Computed values

optB86b-vdW predicts that intermetallic RuPt3 in Cmmm has a V/N of 14.9 Å^3/atom.

DFT-PBEsol predicts that TiCoCuAl in Pmmm has a polycrystalline Poisson's ratio ν (Hill average) of 0.322, a polycrystalline P-wave velocity of 6.329 km/s, a transverse elastic wave velocity in the polycrystal of 3.243 km/s and a θ_D^el of 464.0 K.

DFT-r2SCAN gives Sr3Cu2Sn7 in Cmmm a formation energy of -0.42 eV atom⁻¹.

DFT-r2SCAN gives the intermetallic Sc3Rh4Cu(10-11) surface in R-3m (Cu termination above Rh) a work function φ of 4.24 eV.

DFT-HSE06 predicts that barium zirconium telluride (Ba2ZrTe4) in P2_1/m has a computed VBM–CBM gap of 1.97 eV.

r2SCAN+rVV10 gives B2 HfCo in Pm-3m an adhesion energy per unit area on MgO(001) at the r²SCAN+rVV10 level of 1.66 J/m2, an interfacial energy with MgO(001) (r2SCAN+rVV10) of 2.10 J/m2 and a r2SCAN+rVV10 wetting ratio with MgO(001) of 0.33.

DFT-r2SCAN predicts that NaNbS2 in P63/mmc has a density of states effective mass for electrons of 2.2 m₀, an effective density of states in the conduction band at 300 K of 8e+19 cm^-3, an energy separation to the next conduction band of 0.56 eV, an effective hole mass of 0.66 m₀, a hole DOS mass m_dh of 0.66 m₀ and a valence-band effective DOS at 300 K of 1.3e+19 cm^-3.

DFT-r2SCAN predicts that TlScIn2F6 in R-3 has a V_zz at the Tl nucleus of -4.93 ×10²¹ V/m², an asymmetry parameter η of the Tl EFG tensor of 0.00, a V_zz at the Sc nucleus of -3.17 ×10²¹ V/m², an asymmetry parameter η of the Sc EFG tensor of 0.00, an unsigned quadrupole coupling constant (QCC) of Sc of 16.9 MHz and a highest Sc NQR frequency of 3.62 MHz.

DFT-r2SCAN predicts that BaCa3(CO3)4 in R32 has a ⟨ε_∞⟩ of 2.61.

DFT-r2SCAN predicts that rock salt HgTe (under 4 GPa) has a V/N of 26.6 Å^3/atom. In experiments on HgTe (F-43m) at ambient pressure, the volume is 33.85 Å³/atom (diffraction).

DD-RSH-CAM predicts that a missing oxygen atom in silver cadmium oxide (Ag2CdO4) in I4_1/a has a (+1/+2) thermodynamic transition level above the valence band edge of 0.42 eV, a (+1/+2) thermodynamic transition level below the conduction band edge of 2.16 eV, a (0/+1) thermodynamic transition level above the valence band edge of 1.52 eV, a donor ionization energy (0/+1) of 1.06 eV, an acceptor ionization energy (-1/0) of 1.88 eV and a (-1/0) thermodynamic transition level below the conduction band edge of 0.70 eV.

DFT-r2SCAN gives CuGaAl6 in P4/mmm a mean atoms-in-molecules (AIM) basin volume for Cu of 17.2 Å3, a mean atoms-in-molecules (AIM) basin volume for Ga of 20.0 Å3 and a mean atoms-in-molecules (AIM) basin volume for Al of 14.3 Å3.